Computed values

V₇As₄ (C2/m) by DFT (r2SCAN) → D(EF) 0.65 per eV per atom
NaEu(CO3)2 (Pmc21) by DFT (r2SCAN) → V/N 11.4 Å3/atom
K₂HgSnS₄ (C2) by MACE-MPA-0 (machine-learned potential) → Voigt–Reuss–Hill shear modulus 8.37 GPa, E_VRH 21.88 GPa, Poisson's ratio (Hill) 0.307, polycrystalline P-wave velocity 2.836 km/s, transverse sound velocity vt of the polycrystalline aggregate 1.497 km/s, Debye characteristic temperature from elastic data 161.8 K
NaBeB3O6 (Pna21) by DFT (r2SCAN) → electron m* (∥ c) 0.54 m₀, a-axis electron effective mass 0.58 m₀, electron mass parallel to the b-axis 0.73 m₀
BaIrO3 (C2/c) by DFT (r2SCAN) (remark: without LO-TO splitting) → highest phonon wavenumber at q = 0 (without LO–TO splitting) 611 cm^-1
MnSnTeO₆ (P3̄1c) by r2SCAN+U → maximum spin moment within an atomic sphere 4.36 Bohr magnetons, mean spin splitting ⟨ΔEs⟩ of the filled bands (topmost 1 eV) 0.007 eV, mean spin-splitting energy over the first 1 eV of the unoccupied bands 0.004 eV, energy of the lowest competing magnetic order relative to the lowest altermagnetic order 1.1 meV per magnetic atom; vs experimental value: MnSnTeO6 (chiral trigonal, MnSb2O6 type, P321): ordered moment 5.1 μB (for Mn, 3 K, neutron powder diffraction)
Cd₄Hg₂S₃TeSe₂ (Cm), (001) plane strained biaxially by -2.4% by DFT (r2SCAN) → V/N 27.5 Å3/atom
Ni₅Cu₃In₄ (P3m1), at a pressure of 16 GPa by DFT (r2SCAN) → length of lattice vector a 4.140 angstrom, unit cell dimension c 10.29 angstrom, crystallographic density Dx 10.26 g/cm^3, ⟨dNN⟩ 2.505 angstrom, minimum first-shell distance around Cu 2.455 angstrom, maximum distance from Cu to its first-shell neighbors 2.969 angstrom